Calculated properties

Ni3Zr2Hf4 (space group I4/mcm, No. 140) was studied in DFT (PBE), where its volume equals 18 Å³/atom.
PdSbTe (space group P213, No. 198) was studied in r2SCAN meta-GGA, where its density equals 8.19 g/cm³, its energy above competing phases equals -34 meV/atom, its cohesive energy equals 3.35 eV/atom and its states at Fermi level equals 0.44 per eV per atom.
Within HSE06 hybrid DFT, rosiaite-type calcium metaantimonate is found to have a calculated least direct gap of 5.25 eV, a calculated band gap with spin-orbit coupling of 4.89 eV, a density of 5.23 g/cm³ and an energy above competing phases of -98 meV/atom. In the lab, CaSb2O6 (P-31m) shows a band gap of 5.0 eV (powder, optical).
ZnO (zinc monoxide) (space group F-43m, No. 216) (+2.4% axial strain in the [110] direction) was studied in DFT (PBEsol), where its calculated smallest direct gap equals 0.550 eV. Experimentally, unstrained ZnO (zinc blende, F-43m) has a band gap of 3.27 eV.
Within r2SCAN meta-GGA, MnCo2H3 (space group Cmmm) is found to have a volume of 7 Å³/atom.
Within r2SCAN meta-GGA, GeSi3 (space group P-4m2, No. 115) is found to have a lattice constant a of 3.884 Å, a lattice constant c of 5.485 Å, a density of 3.149 g/cm³, a mean distance to the nearest neighbour of 2.369 Å, a shortest distance from Si to its first shell of neighbours of 2.361 Å and a longest distance from Si to its first shell of neighbours of 2.393 Å.
In at a substitutional site (In_Au) in Au (gold) (6.25% In substitution) was studied in DFT (PBEsol) (remark: doubtful: the k-mesh, or the interpolation on it, may be too coarse), where its density of states within about 0.4 eV of the Fermi level equals 0.303 states/eV per atom.
Within DFT (PBEsol), LuNi2B2C (lutetium nickel borocarbide) (space group I4/mmm, No. 139) is found to have a volume of 10 Å³/atom.
tetragonal barium dioxide (space group I4/mmm, No. 139) ((001) plane strained biaxially by -1.2%) was studied in DFT (PBE), where its calculated smallest direct gap equals 2.403 eV.
AlCu2Mg2Li3 (space group I-4m2, No. 119) was studied in r2SCAN meta-GGA, where its magnetic moment equals 0.0 μB/atom.
Within SevenNet-0 (machine-learned potential), Al2Cu3Fe3 (space group R-3m, No. 166) is found to have an elastic constant C44 of 31.45 GPa.
Within r2SCAN meta-GGA, AlWZrC (space group P-6m2, No. 187) is found to have a resistivity at 300 K of 83 μΩ cm.